In the lab, unstrained MgSiO3 (R-3) shows a volume of 8.75 Å³/atom (diffraction). According to r²SCAN, magnesium metasilicate ilmenite (+3% biaxial strain in the (11-20) plane) has a volume of 9.1 Å³ per atom.
According to PBEsol, Ba2Bi2O5 (Ima2) (-1.5% biaxial strain in the (001) plane) has a volume of 19.0 Å³ per atom.
At the HSE12 level, GeSiO4 (P2221) shows a volume of 15.8 Å³ per atom.
According to SOGGA11, HfMnIrRh (F-43m, no. 216) has a volume of 16.1 Å³ per atom.